Calculated properties

* SrB2O4 (Pbcn): r²SCAN bulk modulus B 76 GPa
* Cs2 S1 Se1 (P2_1/c, No. 14): r2SCAN+rVV10 n-type DOS effective mass 4.2 mₑ, effective DOS Nc (T = 300 K) 2.1e+20 cm^-3, energy difference between the first and second conduction bands 0.00 eV, effective mass of holes 4.6 mₑ, effective hole mass for density of states calculations 4.0 mₑ, effective DOS Nv (T = 300 K) 2e+20 cm^-3
* Hf2 Mn1 Pd9 (P4/mmm, No. 123), neutral vacant Pd site (Va_Pd) (site 2 of 4), 24-atom cell: r²SCAN mean radial shift ⟨Δr⟩ of the defect's first neighbours (negative if inward) -0.024 Å, largest host-atom relaxation distance 0.058 Å
* Al3 As8 Ga2 In3 (Cm, No. 8), neutral vacant Al site (Va_Al) (site 3 of 3), 48-atom cell, from the pure elements: PBEsol (remark: doubtful: it relaxed to a cell whose proportions differ from the given one's by over 8%) energy of formation 2.84 eV
* H1 Na1 Se1 (R-3m, No. 166): PBEsol frequency of the lowest Γ-point optical mode (negative values denote imaginary frequencies) 73.71 1/cm
* Ge2 Ir1 Mg4 Rh1 (P-6m2, No. 187): r²SCAN PDOS(EF) of rhodium 4d orbitals per eV per atom of Rh 0.33, PDOS(EF) of iridium 5d orbitals per eV per atom of Ir 0.30, PDOS(EF) of germanium 4s orbitals per eV per atom of Ge 0.034, PDOS(EF) of germanium 4p orbitals per eV per atom of Ge 0.35
* In23 Li1 Sc8 (P4/mmm, No. 123), isolated Li solute atom: r²SCAN dopant solution energy -0.80 eV, dopant solution enthalpy ΔH_sol at the solid solubility limit -0.13 eV, solute misfit volume ΔV -10.0 Å^3, Eb (solute–vacancy) -0.03 eV
* Cu2 S2 Se2 Sn1 Zn1 (Fmm2, No. 42): r2SCAN with spin–orbit coupling (remark: The undoped crystal's own electrons and holes change the coefficient by 10 μV/K or more up to 10¹⁸ per cm³ at 300 K, up to 10¹⁹ at 600 K and up to 10²⁰ at 900 K, and the second set's often at heavier doping and lower temperature too. Those values, of which some even have their sign reversed, hang on the gap, and on giving electrons and holes the same relaxation time. r2SCAN usually makes a gap too narrow. HSE06 gives these bands a gap of 0.82 eV) thermoelectric power of the undoped crystal parallel to the a axis at room temperature -67 μV/K, thermoelectric power of the undoped crystal parallel to the a axis at 600 K -34 μV/K, thermoelectric power of the undoped crystal parallel to the a axis at 900 K -29 μV/K, Seebeck tensor component Sbb at room temperature without doping -260 μV/K, Seebeck tensor component Sbb at 600 K without doping -145 μV/K, Seebeck tensor component Sbb at 900 K without doping -128 μV/K
* Pa2 S1 Te1 (R-3m, No. 166): r²SCAN net magnetic moment μ 0.25 Bohr magnetons per atom
* non-crystalline 54SnO2-25.5Ga2O3-20.4In2O3 (mol%): r2SCAN+rVV10 (remark: a learned potential made the glass) average Born effective charge of Ga 3.01 e, average Born effective charge of In 3.33 e, average Born effective charge of O -2.06 e, average Born effective charge of Sn 4.04 e
* Cu2MnAl Heusler alloy (Fm-3m): r²SCAN shear modulus G 54 GPa, Young's modulus 142 GPa [lab value: shear modulus = 50.9 GPa (300 K, Hill average of the elastic constants measured by Michelutti et al.), Young's modulus = 132.2 GPa (300 K, Hill average of the elastic constants measured by Michelutti et al.)]
* Cu3Au-type ZnPt3: r²SCAN frequency of the lowest Γ-point optical mode (negative values denote imaginary frequencies) 107.5 1/cm
* Br8 H2 K1 Mo1 (P-1, No. 2): r2SCAN+U+rVV10 volume 28.7 Å³ per atom
* Br1 Gd1 O3 Te1 (Pnma, No. 62): r²SCAN net magnetic moment μ 0.00 Bohr magnetons per atom
* Li1 N2 U1 (I4_1/amd, No. 141): r2SCAN shifted to the HSE06 gap n(E ⊥ c) at 589 nm 2.94, real part of the refractive index for E ∥ c at 589 nm 2.85
* C1 Mo1 N1 Nb1 (C2/m, No. 12): r²SCAN calculated density 8.225 g/cc, average nearest-neighbor distance ⟨dNN⟩ 2.127 Å, lattice parameter a 10.35 Å, lattice parameter b 3.158 Å, c lattice constant 5.414 Å, conventional-cell β 101.2 degrees